Calculated properties

Within r²SCAN+rVV10, RuOF2 (space group C2/m) is found to have a volume per atom of 11.7 Å³ per atom. Within r²SCAN+rVV10, ordered GeTe0.5Se0.5 (space group P63mc) is found to have a ρ_calc of 5.61 g/cm³, an energy relative to competing phases of 14 meV/atom and an atomisation energy per atom of 3.46 eV/atom. Within r2SCAN, YLiS2 (space group Cm) (spin-paired calculation) is found to have a formation energy per atom of -2.09 eV/atom. Within PBEsol, 9R Li (space group R-3m) (+1.12% shear strain between [11-20] and [0001]) is found to have a density of states within about 0.2 eV of the Fermi energy of 0.496 states/eV per atom, a ⟨v_F⟩ of 7.710 10⁵ m/s, a polarization-averaged intraband plasma energy of 6.531 eV, a mean ρ_0 × λ over crystal directions of 9.543 10⁻¹⁶ Ω m², an E_strained − E_unstrained of 0.046 meV/atom and a shear stress τ of 0.060 GPa. Measurements on unstrained Li (Im-3m) find a plasma energy of 6.4 eV (Drude fit to optical data). Within r2SCAN, ordered YZn0.5Hg0.5 (space group Fm-3m) (remark: doubtful: the average over energy may be far from the value at the Fermi level itself, and can even change the other way) is found to have a density of states within about 0.4 eV of the Fermi energy of 0.759 states/eV per atom. Within DD-r²SCANH with spin-orbit coupling, Pt2SeBr2 (space group C2/c) is found to have an E_g^dir − E_g (DD-r2SCANH) of 0.07 eV. H-phase Ti2CS (ε_biax = -1% in the (0001) plane) was studied in PBEsol, where its 300 K lattice-scattering resistivity in the basal plane equals 13.15 μΩ cm, its phonon contribution to the c-axis resistivity at 300 K equals 15.13 μΩ cm and its electronic mean free path ℓ at 300 K equals 21.91 nm. When unstrained Ti2CS (211 MAX phase, P63/mmc) is measured, the resistivity is 52 μΩ cm (300 K). When unstrained Ti2CS (MAX phase, P63/mmc) is measured, the resistivity is 52 μΩ cm (300 K, residual resistivity ratio 2.3). ZnPbSiS4 (space group R3m) was studied in MACE-MPA-0 (machine-learned potential) (remark: doubtful: it includes the strain energy of another functional's geometry), where its formation energy per atom equals -0.32 eV/atom.